{"compound": "Fe4Co11Cu", "space_group": "P-43m, #215", "method": "r²SCAN", "net magnetic moment [μB per atom]": 2.0}
{"compound": "Bi2NiMnO6", "space_group": "R3, #146", "method": "r2SCAN+U", "mean electron effective mass [electron masses]": 0.70}
{"compound": "Tl2HgF4", "space_group": "Cmmm, #65", "method": "r2SCAN+rVV10", "shear modulus [GPa]": 9, "Young's modulus [GPa]": 24}
{"compound": "AgC2O2", "space_group": "C2/m, #12", "method": "r2SCAN+rVV10", "formation energy [eV per atom]": -0.4}
{"compound": "ZrNiPt2", "space_group": "I4/mmm, #139", "method": "r²SCAN", "net magnetic moment [μB per atom]": 0.0}
{"compound": "CuGaAl", "space_group": "P4/nmm, #129", "method": "r2SCAN, for the best-conducting or the mean polarisation", "energy of the lowest plasmon for the best-conducting or the mean polarisation [eV]": 15.20}
{"compound": "V5Mn2Sn", "space_group": "I4/mmm, #139", "method": "r²SCAN", "net magnetic moment [μB per atom]": 0.1}
{"compound": "UB2O6", "space_group": "C2, #5", "method": "r2SCAN+rVV10", "net magnetic moment [μB per atom]": 0.0}
{"compound": "YSn2", "space_group": "Cmmm, #65", "method": "PBEsol with the coupling to phonons", "Sommerfeld coefficient γ [mJ/(mol K²)]": 4.10}
{"compound": "B2 MgAu", "space_group": "Pm-3m", "system": "-2.4% uniaxial strain along [001], other dimensions held", "method": "GGA-PBEsol", "lowest optical phonon at the zone centre (negative if imaginary) [cm⁻¹]": 214.4, "resistivity from phonons at 300 K (in the basal plane) [μΩ cm]": 5.147, "resistivity from phonons at 300 K (along c) [μΩ cm]": 5.156, "electron-phonon coupling constant λ": 0.340, "electrons' mean free path at 300 K [nm]": 18.24}
{"compound": "InAlP2", "space_group": "P-4m2, #115", "system": "biaxially strained by +2.4% in the (100) plane", "method": "GLLB-SC", "remark": "doubtful", "mean electron effective mass [electron masses]": 0.32}
{"compound": "NbTeBr3", "space_group": "P2/c, #13", "method": "r2SCAN+D4", "density [g/cm³]": 5.00, "energy above competing phases [meV/atom]": -8}
{"compound": "LaMg2I7", "space_group": "C2/m, #12", "method": "r2SCAN+rVV10", "density [g/cm³]": 4.87, "energy above competing phases [meV/atom]": 11, "cohesive energy [eV/atom]": 3.24}
{"compound": "Zr2CP", "space_group": "P-3m1, #164", "method": "PET-OMat-S (machine-learned potential)", "lowest optical phonon at the zone centre (negative if imaginary) [cm⁻¹]": 175.9}
{"compound": "EuBe2(BO3)2", "space_group": "P-1", "method": "r²SCAN", "remark": "the magnetic order is undecided", "largest atomic moment [μB]": 6.79, "magnetisation [T]": 0.72, "lead of parallel spins over the best other order [meV per magnetic atom]": 0.0}
{"compound": "Zr3HfN4", "space_group": "Cmmm, #65", "method": "GGA-PBE", "volume [Å³ per atom]": 12}
{"compound": "V2FeSi6", "space_group": "C222, #21", "method": "GGA-PBE", "net magnetic moment [μB per atom]": 0.0}
{"compound": "half-Heusler LiMgAs", "method": "GGA-PBEsol", "mean electron effective mass [electron masses]": 0.30}
{"compound": "rock-salt MgS", "space_group": "Fm-3m, #225", "system": "at 15 GPa", "method": "GGA-PBEsol", "mean electron effective mass [electron masses]": 0.35}
{"compound": "Li2Pt2B", "space_group": "P4/mbm, #127", "method": "GGA-PBEsol", "formation energy [eV per atom]": -0.6}
{"compound": "ThBC", "space_group": "Cmcm, #63", "method": "r²SCAN", "density [g/cm³]": 9.61, "energy above competing phases [meV/atom]": 52, "cohesive energy [eV/atom]": 7.11, "states at Fermi level [per eV per atom]": 0.54, "experiment": "ThBC (P4122): density = 9.47 g/cm³ (from unit cell)"}
{"compound": "antifluorite Na2Se", "space_group": "Fm-3m", "system": "at 0.5 GPa", "method": "mBJ", "remark": "doubtful", "hole mass (harmonic mean over directions) [m_e]": 1.473}
{"compound": "TiH2", "space_group": "P4_2/mnm, #136", "method": "GGA-PBEsol", "remark": "doubtful: it relaxed to a cell whose proportions differ from the given one's by over 8%", "volume [Å³ per atom]": 8, "experiment": "TiH2 (Fm-3m): volume = 7.25 Å³/atom (diffraction)"}
{"compound": "Hg3Au2S4", "space_group": "P-42c, #112", "method": "r2SCAN+rVV10", "formation energy [eV per atom]": -0.1}
{"compound": "rock-salt SrO", "space_group": "Fm-3m", "method": "HSE06@PBE", "calculated smallest direct gap [eV]": 5.092, "experiment": "smallest direct gap = 5.79 eV (at X, at an unstated temperature, by optical measurements, on a single crystal)"}
{"compound": "perovskite KVF3", "space_group": "Pm-3m", "method": "GGA-PBE", "volume [Å³ per atom]": 15, "experiment": "volume = 14.10 Å³/atom (diffraction)"}
{"compound": "MgZn2Te3", "space_group": "P3m1", "system": "+0.8% biaxial strain in the (11-20) plane", "method": "HSE06@PBE", "calculated smallest direct gap [eV]": 2.032}
{"compound": "delafossite AgInO2", "system": "biaxially strained by +1.5% in the (0001) plane", "method": "GGA-PBE", "energy relative to the unstrained cell [meV/atom]": 3.268, "mean in-plane stress, positive in tension [GPa]": 2.559}
{"compound": "MnCoNi6", "space_group": "P4/mmm, #123", "system": "biaxially strained by -0.8% in the (001) plane", "method": "optB88-vdW", "net magnetic moment [μB per atom]": 1.1}
{"compound": "HfZr2C2N", "space_group": "P3m1, #156", "method": "LDA", "volume [Å³ per atom]": 12}
{"compound": "La3ThO5N", "space_group": "Pm", "method": "r²SCAN", "density [g/cm³]": 7.54, "cohesive energy [eV/atom]": 7.04}
{"compound": "InTe", "space_group": "R3m, #160", "method": "r2SCAN with spin-orbit coupling", "band gap with spin-orbit coupling in r2SCAN [eV]": 0.65, "experiment": "InTe (tetragonal TlSe-type, I4/mcm): band gap = 0.4 eV (77 K, scanning tunnelling spectroscopy)"}